{"compound": "β-cristobalite silica", "space_group": "I-42d", "method": "GGA-PBEsol", "shear sound speed (polycrystalline) [km/s]": 3.572, "Debye temperature derived from elastic moduli [K]": 465.6, "lab value": "SiO2 (amorphous, vitreous silica): transverse speed of sound 3750 m/s, or 3.75 km/s (ultrasonics); SiO2 (phase not stated): Debye temperature 586 K (single crystal)"}
{"compound": "NdRu2Si2 (neodymium ruthenium silicide)", "space_group": "I4/mmm", "method": "GGA-PBE", "mass density [g/cm3]": 7.66, "formation energy with respect to competing phases [meV/atom]": -149, "DOS at the Fermi level [per eV per atom]": 0.47}
{"compound": "B2K2O3S", "space_group": "P1", "method": "r2SCAN+rVV10", "shear modulus μ [GPa]": 9.5, "Young's modulus E [GPa]": 26}
{"compound": "Fr2PdBr4", "space_group": "I4/mmm", "method": "r²SCAN", "mass density [g/cm3]": 4.55, "formation energy with respect to competing phases [meV/atom]": -19}
{"compound": "NaYTl2 intermetallic", "space_group": "Fm-3m", "method": "phonons alone in r2SCAN, at 300 K", "electronic mean free path ℓ at room temperature calculated with r²SCAN [nm]": 13.0}
{"compound": "antifluorite magnesium stannide", "system": "at 2 GPa", "method": "GGA-PBEsol", "remark": "doubtful", "electronic DOS in a window of about ±0.2 eV centered on the Fermi energy [states/eV per atom]": 0.073}
{"compound": "tin(II) bromide iodide", "space_group": "Pnma", "method": "HSE", "computed E_gap [eV]": 2.86}
{"compound": "moissanite-6H (silicon carbide)", "system": "+3% uniaxial strain along [0001]", "method": "PET-OMat-S (machine-learned potential)", "strain energy Es [meV/atom]": 14.54, "σ (uniaxial, tension positive) [GPa]": 14.48}
{"compound": "CoPd2Cl6 (cobalt palladium chloride)", "space_group": "P-31m", "method": "r2SCAN+U", "maximum atomic magnetic moment μ_max [Bohr magnetons]": 2.68, "Js [T]": 0.00, "E(lowest non-FM order) − E(FM) [meV per magnetic atom]": -3}
{"compound": "L12 AgPt3", "space_group": "Pm-3m", "method": "GGA-PBEsol", "ΔEf [eV per atom]": 0.03}
{"compound": "K2Cd2SnP (potassium cadmium tin phosphide)", "space_group": "P4/nmm", "method": "r²SCAN", "ΔEf [eV per atom]": -0.34}
{"compound": "LiCrS2", "space_group": "I41/amd", "method": "GGA-PBE", "mass density [g/cm3]": 3.23, "formation energy with respect to competing phases [meV/atom]": 132, "cohesive energy Ec [eV per atom]": 3.85, "lab value": "LiCrS2 (ordered NiAs type, P-3m1): density 3.26 g/cm³ (X-ray density, X-ray diffraction)"}
{"compound": "strontium disilicide", "space_group": "P-3m1", "method": "PET-OMat-S (machine-learned potential)", "atomic volume [A^3/atom]": 23.6, "lab value": "SrSi2 (P4132): volume 23.26 Å³/atom (diffraction)"}
{"compound": "CdNiO2 (cadmium nickel oxide)", "space_group": "R-3m", "system": "start: HSE06", "method": "spin-polarised G0W0@HSE06", "separation between the conduction band edge and the lowest unoccupied d level in G₀W₀ starting from HSE06 [eV]": 1.87}
{"compound": "CsB4CN3", "space_group": "Cmcm", "method": "r²SCAN", "weighted surface energy γ̄ (Wulff shape) [J/m²]": 0.69, "area fraction of the dominant facet family in the Wulff shape [%]": 73, "flatness of the Wulff polyhedron": 5.19, "elongation of the Wulff polyhedron": 1, "sphericity of the Wulff shape": 0.60, "formation energy of a 5 nm nanoparticle [eV per atom]": -0.893}
{"compound": "F19Ge3Hg4Rb3", "space_group": "C2/m", "method": "HSE", "high-frequency dielectric constant": 2.13, "minimum optical phonon frequency at q = 0 [cm^-1]": -40, "ω_max(Γ) with LO–TO splitting [cm^-1]": 707}
{"compound": "NaScCr2O8 (sodium scandium chromium oxide)", "space_group": "I-4m2", "method": "HSE", "computed E_gap [eV]": 3.24}
{"compound": "Br5ClCs2", "space_group": "P21/m", "method": "r2SCAN+rVV10", "net spin moment [Bohr magnetons per atom]": 0.00}
{"compound": "HfSe2SnTe2", "space_group": "Pm", "system": "2D sheet, 2 layers", "method": "r2SCAN+D3(BJ)", "cleavage energy [J/m²]": 0.30}
{"compound": "ThNi2Si (thorium nickel silicide)", "space_group": "Cmcm", "method": "r²SCAN", "atomic volume [A^3/atom]": 16.6}
{"compound": "AgPdSn2 intermetallic", "space_group": "P-3m1", "method": "r²SCAN", "lowest Γ-point phonon frequency excluding acoustic modes (imaginary reported as negative) [cm^-1]": 85.17}
{"compound": "KLiO", "space_group": "Cmce", "method": "HSE", "computed smallest valence-to-conduction band separation at the same k-point [eV]": 4.27}
{"compound": "HfZrN2 (hafnium zirconium nitride)", "space_group": "P63/mmc", "method": "r²SCAN", "mass density [g/cm3]": 10.40, "formation energy with respect to competing phases [meV/atom]": -54, "cohesive energy Ec [eV per atom]": 7.38, "DOS at the Fermi level [per eV per atom]": 0.06}
{"compound": "lead metatantalate", "space_group": "P-31m", "method": "GGA-PBEsol", "isotropically averaged refractive index n(λ → ∞)": 2.281, "birefringence Δn (ne − no)": -0.157}
{"compound": "Mg2CoO3 (magnesium cobalt oxide)", "space_group": "Immm", "method": "HSE", "computed E_gap [eV]": 4.47}
{"compound": "Y2ReRu3 intermetallic", "space_group": "P63/mmc", "method": "PBEsol with the coupling to phonons", "electronic heat capacity coefficient γel [mJ/(mol K²)]": 23.70}
{"compound": "Gd5Mg2Ag10Cd3", "space_group": "I4/mmm", "method": "r²SCAN", "atomic volume [A^3/atom]": 21.4}
{"compound": "BaTlBi intermetallic", "space_group": "P3m1", "method": "r2SCAN+rVV10", "net spin moment [Bohr magnetons per atom]": 0.00}
{"compound": "CuZn2Ga intermetallic", "space_group": "Pnma", "method": "r²SCAN", "net spin moment [Bohr magnetons per atom]": 0.00}
{"compound": "AuIn2 intermetallic", "space_group": "Fm-3m", "system": "+0.8% biaxial strain in the (001) plane", "method": "GGA-PBEsol", "mass density [g/cm3]": 10.06, "mean distance to the closest neighbouring atom [Å]": 2.838, "distance from gold to the closest atom in its first coordination shell [Å]": 2.838, "longest Au–neighbour distance in the first coordination sphere [Å]": 2.838, "relative change in the (001) interplanar spacing [%]": -1.119, "lab value": "unstrained AuIn2 (Fm-3m): density 10.3 g/cm³"}
{"compound": "VCoAs (vanadium cobalt arsenide)", "space_group": "Pnma", "method": "GGA-PBE", "net spin moment [Bohr magnetons per atom]": 0.00}
{"compound": "BiFRb2S2", "space_group": "P-3m1", "method": "DD-r2SCANH with spin-orbit coupling", "Eg^dir − Eg (DD-r2SCANH) [eV]": 0.59}